Simulation summary

According to r2SCAN+U, K2UTaO6 in Fm-3m has a highest NQR line (O) of 0.314 MHz. According to r2SCAN meta-GGA, Cl at an interstitial site in orthorhombic CaLu$_2$O$_4$ in Pnma (remark: with one O atom pushed out of its site) has a volume that one added Cl atom takes up of 23.8 Å³. At the r2SCAN+SOC level, Tl2HgSnSe4 in I-42m (remark: The undoped crystal's own electrons and holes change the coefficient by 10 μV/K or more up to 10¹⁹ per cm³ at 900 K, and the second set's often at heavier doping and lower temperature too. Those values hang on the gap, and on giving electrons and holes the same relaxation time. r2SCAN usually makes a gap too narrow. HSE06 gives these bands a gap of 0.91 eV) shows a undoped carriers of each sign (600 K) of 3.5e+16 per cm³ and a undoped carriers of each sign (900 K) of 7.8e+17 per cm³. At the HSE06 hybrid DFT level, Li3UN3 in I4mm shows a theoretical least direct gap of 1.07 eV, a theoretical band gap with spin-orbit coupling of 1.07 eV, a density of 5.99 g/cm³ and an energy above competing phases of 116 meV/atom. At the r2SCAN+rVV10 with HSE06 band edges level, a Br monovacancy in monoclinic C$_{15}$H$_{12}$Br$_2$N$_2$O$_3$ in Cc (4a site (0.09, 0.27, 0.56), in equilibrium with the host's decomposition products) shows a formation energy with Fermi level in mid gap of 1.68 eV. At the r2SCAN meta-GGA level, cubic V$_6$PdGe in Pm$\bar{3}$ shows a permittivity at 633 nm (ε2) of 32. According to r2SCAN meta-GGA, Y2Ir2In in Immm (remark: without LO-TO splitting) has a highest zone-center phonon of 187 cm-1. According to PBEsol+DMFT, a (100)-oriented surface of orthorhombic La$_2$Cu$_2$O$_5$ in Pbam (8.1 Å slab) has a largest lasting moment of a d shell in the paramagnet of 0.272 μB, a largest instantaneous moment of a d shell of 0.904 μB and a mass enhancement of the quasiparticles of 1.888. At the r2SCAN meta-GGA level, orthorhombic Pd$_{14}$AgAu in Amm2 shows a nearest neighbours (Ag–Au) of 2.77 Å and a nearest neighbours (Pd–Pd) of 2.77 Å. According to HSE06 hybrid DFT, a Mo dopant on a Ga site in non-crystalline Ga$_2$O$_3$ (site-averaged) (remark: this method missed its lab check; a learned potential made the glass; often inside a band) has a vertical level above valence band (charge +2 to +1) of 3.77 eV and a vertical level below conduction band (charge +2 to +1) of -0.02 eV. According to r2SCAN+rVV10, Cs2KTaPo4 in I-42m has an electron mass (in the ab plane) of 0.77 m_e and an electron mass (along c) of 1.2 m_e. At the HSE06+SOC level, electrons in Ru2Ge3 in P-4c2 shows a Seebeck coefficient at 600 K (doping 1e+18 per cm³) of -743 μV/K, a Seebeck coefficient at 600 K (doping 1e+19 per cm³) of -578 μV/K, a Seebeck coefficient at 600 K (doping 1e+20 per cm³) of -380 μV/K and a Seebeck coefficient at 600 K (doping 1e+21 per cm³) of -183 μV/K. At the r2SCAN meta-GGA level, cubic Y$_4$Pd$_{12}$Cu in Im$\bar{3}$m shows a formation energy of -0.80 eV/atom. According to HSE06 hybrid DFT, beta-NaFeO2-type ZnGeN$_2$ has a theoretical least direct gap of 3.25 eV and a theoretical band gap with spin-orbit coupling of 3.25 eV. Measurements on it find a band gap of 3.2 eV and a band gap of 3.42 eV (powder). At the r2SCAN with HSE06 band edges level, C on O's site in Cs2I4O11 in P21/c (site 4e at 0.06 0.75 0.72) shows a zero phonon line (electron capture at charge +1) of 2.43 eV, a relaxation energy (electron capture at charge +1) of 1.24 eV, a mean phonon energy (electron capture at charge +1) of 46 meV, a classical barrier to nonradiative capture (electron capture at charge +1) of 0.29 eV, an emission peak if radiative (electron capture at charge +1) of 1.20 eV and an emission width at 300 K (electron capture at charge +1) of 0.67 eV. At the r2SCAN+rVV10 level, non-crystalline Hf–Al–La–Ti–O (14 at.% Hf, 7.5 at.% Al, 7.2 at.% La, 7.2 at.% Ti and 64.2 at.% O) (remark: a learned potential made the glass) shows a harmonic heat capacity (100 K) of 0.149 J/(g K), a harmonic heat capacity (150 K) of 0.226 J/(g K), a harmonic heat capacity (200 K) of 0.287 J/(g K), a harmonic heat capacity (250 K) of 0.333 J/(g K), a harmonic heat capacity (300 K) of 0.367 J/(g K) and a harmonic heat capacity (400 K) of 0.412 J/(g K).